[r²SCAN+rVV10] ordered Mg0.5Hg0.5Se (space group Pmn21), for T = 300 K: lattice thermal conductivity within one 100 nm grain (a) = 1.3 W/(m K), lattice thermal conductivity within one 100 nm grain (b) = 0.44 W/(m K), lattice thermal conductivity within one 100 nm grain (c) = 1.1 W/(m K)
[r2SCAN] ScCuAu4Al2 (space group R-3m): volume = 16.7 Å³/atom
[r2SCAN] SrMg2PtGa (space group I4mm): formation energy = -0.61 eV/atom
[r²SCAN+U shifted to the HSE06 gap] MgZn2Ti3O8 (space group C2/m): refractive index at long wavelengths = 2.28, electronic permittivity = 5.21, refractive index at 589 nm = 2.42, birefringence at long wavelengths = 0.363, birefringence at 589 nm = 0.667, onset of direct absorption at 1 per μm = 1.76 eV
[r2SCAN] GaVSe3 (space group Pnma): largest spin moment within a sphere = 1.85 μB, mean spin splitting in the top 1 eV of filled states = 0.015 eV, mean spin splitting in the bottom 1 eV of empty states = 0.004 eV, best other order less best altermagnet = 1.5 meV per magnetic atom
[r²SCAN+rVV10] film of ZrSi2(010) on LaCuO2(01-12): shortest distance across = 1.63 Å, interface dipole = 1.94 eV
[r2SCAN] Sr2Pt6SiAs (space group R-3m): electrons per atom (filled shells, As 4p) = 3.8, band centre from the Fermi level (filled shells, As 4p) = -5.10 eV
[r²SCAN0] NiPbF6 (space group R-3): largest spin moment on one atom = 1.825 μB
[r2SCAN] Gd3Cu3Sb4 (space group I-43d), H_i (remark: may include the filling of a band): binding energy of one added H atom = -1.10 eV
[r2SCAN] Ca3Sn2N2 (space group P21/m): states at the Fermi level per eV per atom of its element (Ca 3d) = 0.098, states at the Fermi level per eV per atom of its element (Sn 5s) = 0.016, states at the Fermi level per eV per atom of its element (Sn 5p) = 0.34, states at the Fermi level per eV per atom of its element (N 2p) = 0.069
[SevenNet-0 (machine-learned potential)] CrWTiHf2N5 (space group Imm2) (remark: doubtful: the cell and its end members may not have kept one structure): energy of mixing from Cr2TiHf2N5 and W2TiHf2N5 in the Imm2 structure = 10.38 meV/atom
[SevenNet-l3i5 (machine-learned potential)] TaP (space group I41md): formation energy = -0.93 eV/atom
[HSE06] aluminum sulfide (Al2S3) (space group Cmc21): calculated least direct gap = 4.64 eV, density = 2.22 g/cm³, energy above competing phases = 17 meV/atom [experimental value: Al2S3 (wurtzite): density = 2550 kg/m³; Al2S3 (α, P61): band gap = 4.1 eV (300 K)]
[r2SCAN] Ga2Ti7O6 (space group C2/m) (remark: metallic, and in good metals electrons carry most of the heat): electronic thermal conductivity by Wiedemann Franz at 300 K = 6.8 W/(m K), bulk over shear modulus = 1.75, longitudinal sound speed = 7.70 km/s, transverse sound speed = 4.39 km/s, mean sound speed = 4.88 km/s, Debye temperature = 637 K, minimum lattice thermal conductivity = 1.8 W/(m K)
[r²SCAN+rVV10] KGa2SbSe2 (space group P-4m2): volume = 27.2 Å³/atom
[r2SCAN] gadolinium pyrosilicate (Gd2Si2O7) (space group C2/m) (remark: without LO-TO splitting): highest zone-center phonon = 1064 cm-1
[r2SCAN] 3C-silicon carbide, tin interstitial migration, net charge +4: migration barrier (in all three dimensions) = 4.88 eV
[PBEsol] LaCr2Si2C (space group P4/mmm): lattice constant a = 3.967 Å, lattice constant c = 5.383 Å [experimental value: a = 4.063, c = 5.43 Å (polycrystal, powder XRD)]
[HSE06] Zn2ScTi2TaO10 (space group Pbcm): calculated band gap = 4.21 eV
[r2SCAN] ScSnF7 (space group P21) (remark: signs depend on the cell's orientation): ions' part of the Pockels coefficient (r12) = -0.56 pm/V, ions' part of the Pockels coefficient (r22) = -0.53 pm/V, ions' part of the Pockels coefficient (r32) = -0.42 pm/V, ions' part of the Pockels coefficient (r61) = 0.14 pm/V, ions' part of the Pockels coefficient (r52) = 0.11 pm/V, ions' part of the Pockels coefficient (r43) = 0.11 pm/V
[r2SCAN] Cr2TeO6 (space group P42/mnm), NM calculation: energy relative to the ferromagnetic start = 2001 meV per Cr atom
[r2SCAN] AgPd(BF4)2 (space group C2/m): site moments (Pd) = 0.79 μB
[r2SCAN] quasi-skutterudite Sr3Rh4Sn13 (space group Pm-3n): formation energy = -0.51 eV/atom
[r2SCAN] VCrPd4 (space group P4/mmm): density = 10.2 g/cm³
[r2SCAN] monazite-type strontium selenate: strongest infrared line = 872 cm-1, strongest infrared line's intensity = 376 km/mol, total infrared intensity = 2448 km/mol, highest polar longitudinal frequency = 950 cm-1
[r²SCAN+rVV10] RhGeTe3 (space group R-3): field gradient Vzz (Te) = 36.1 ×10²¹ V/m², field gradient's asymmetry (Te) = 0.48
[r²SCAN+U+rVV10] RbInCrCl6 (space group C2): mean Bader charge (Rb) = 0.89 e, mean Bader charge (In) = 1.75 e, mean Bader charge (Cr) = 1.40 e, mean Bader charge (Cl) = -0.67 e
[r2SCAN] (010) βII-lithium zinc silicate surface, terminated by Li2O2 over ZnSiO: surface energy = 0.59 J/m2
[r²SCAN+U shifted to the HSE06 gap] Co2P3O10 (space group P21/m): refractive index at long wavelengths = 2.51, electronic permittivity = 6.32, refractive index at 589 nm = 1.57, birefringence at long wavelengths = 1.507, birefringence at 589 nm = 0.806, onset of direct absorption at 1 per μm = 0.80 eV
[r²SCAN+rVV10] Cs5NaBr6 (space group C2/m): electron density of states mass = 0.39 m_e, effective density of conduction states at 300 K = 6.1e+18 per cm³, distance to the next conduction band = 1.19 eV, hole mass = 5.6 m_e, hole density of states mass = 15 m_e, effective density of valence states at 300 K = 1.5e+21 per cm³
[PET-OMAD-S (machine-learned potential)] Sr5CaAg4Zn2 (space group C2/m): formation energy = -0.20 eV/atom
[r²SCAN+U] Tl2CuCdF6 (space group I4/mmm): magnetic moment = 0.00 μB/atom